YMg2Pd4Al in R-3m, No. 166; r²SCAN; average volume per atom: 17 Å³ per atom
CaGa2 in R-3m, No. 166; r²SCAN; average volume per atom: 25 Å³ per atom
AuZnAl in Fddd; r²SCAN; average volume per atom: 18 Å³ per atom
MnFe3Co3 in Fmm2, No. 42, under uniaxial strain of +2.4% in the [010] direction; MACE-MPA-0 (machine-learned potential); average volume per atom: 12 Å³ per atom
MgScNO in Pmma, No. 51; r²SCAN; average volume per atom: 12 Å³ per atom
NaCd12In in Fm-3c, No. 226; GGA-PBEsol; average volume per atom: 23 Å³ per atom
InGa3Te3Se in Cm, No. 8; rev-vdW-DF2; average volume per atom: 31 Å³ per atom
Ca2Au5Zn12 in R-3m, No. 166; r²SCAN; average volume per atom: 17 Å³ per atom
GaAl2N3 in Cm, No. 8; r2SCAN+rVV10; average volume per atom: 11 Å³ per atom
Zr3Ti3Sn2Pb in P-62m, No. 189; HSE06; average volume per atom: 21 Å³ per atom
D022-ordered CrNi3; PET-OMat-S (machine-learned potential); average volume per atom: 11 Å³ per atom
CHCl3 in Pnma, No. 62; r2SCAN+rVV10; average volume per atom: 19 Å³ per atom; vs observed: volume 20.42 Å³/atom (120 K, diffraction)
Fr2RbBiH6 in Fm-3m, No. 225; N12; average volume per atom: 24 Å³ per atom
Pd2Au7 in C2/m, No. 12; r²SCAN; average volume per atom: 17 Å³ per atom
CaHfTiIr2 in I-4m2; r²SCAN; average volume per atom: 21 Å³ per atom
RbCl2 in I4/mmm, No. 139; PET-MAD-S 1.6 (machine-learned potential); average volume per atom: 35 Å³ per atom
TaO in Pm-3m, No. 221; r²SCAN; average volume per atom: 12 Å³ per atom; vs observed: TaO (Fm-3m): volume 10.81 Å³/atom (diffraction)
C18H10Cl2O2S2 in P-1, No. 2; r2SCAN+rVV10; average volume per atom: 11 Å³ per atom; vs observed: volume 11.20 Å³/atom (130 K, diffraction)
Y3RhGa3Ge2 in P-62m, No. 189; r²SCAN; average volume per atom: 20 Å³ per atom
NaSrHfNbO6 in F-43m, No. 216, +2% biaxial strain parallel to (001); r²SCAN; average volume per atom: 14 Å³ per atom
Pm2Si2O7 in P21/c, No. 14; r²SCAN; average volume per atom: 14 Å³ per atom
CaCdPH in P63mc, No. 186; GGA-PBEsol; average volume per atom: 18 Å³ per atom
ScSb in P63/mmc, started as wurtzite; r2SCAN+D3(BJ)-ATM+SOC; average volume per atom: 31 Å³ per atom; vs observed: ScSb (Fm-3m): volume 25.05 Å³/atom (diffraction)
CoMo3 in Immm, No. 71, under uniaxial strain of -0.5% in the [001] direction; EAM (force field); average volume per atom: 15 Å³ per atom
Zn4SeSPo2 in I-4, No. 82, under uniaxial strain of +2% in the [110] direction; r²SCAN; average volume per atom: 26 Å³ per atom
In3Ga2As4Sb in R3m, No. 160; GGA-PBEsol; average volume per atom: 27 Å³ per atom
AlPSiS in P3m1; r2SCAN+rVV10; average volume per atom: 21 Å³ per atom
Ag2Cr2USe6 in C2/m, No. 12; r²SCAN; average volume per atom: 23 Å³ per atom
BiO2 in I41/amd, No. 141; LDA; average volume per atom: 17 Å³ per atom; vs observed: BiO2 (P21/m): volume 23.80 Å³/atom (298 K, diffraction)
Sc6PdC4 in Cmcm, No. 63; r²SCAN; average volume per atom: 15 Å³ per atom
rutile CrO2 in P42/mnm; RPBE; average volume per atom: 10 Å³ per atom; vs observed: volume 9.50 Å³/atom (diffraction)
RbAg2TlSe2 in P-3m1, No. 164; GGA-PBEsol; average volume per atom: 27 Å³ per atom